According to lab measurements, ScCr2AgH4O10 (P-1, Z = 1, diffraction) has a unit cell volume of 204.6 Å³.